When Ge₃Pb₅ [R3m] is calculated with DFT-LDA, the cell volume per atom is 33.1 A^3/atom.
Measurements on Mo3Os (Pm-3n) find a volume of 15.33 Å³/atom (diffraction). We ran r2SCAN meta-GGA on A15 Mo₃Os and found that its cell volume per atom is 15.3 A^3/atom.